As measured, MnCr2S4 (Fd-3m) has an ordered moment of 4.7 μB (powder, for Mn, 4.2 K, neutron diffraction) and an ordered moment of 3 μB (powder, for Cr, 4.2 K, neutron diffraction). With revPBE, we obtain for spinel manganese thiochromite [No. 227] a spin moment of Mn of 4.02 μB and a spin moment of Cr of 2.74 μB.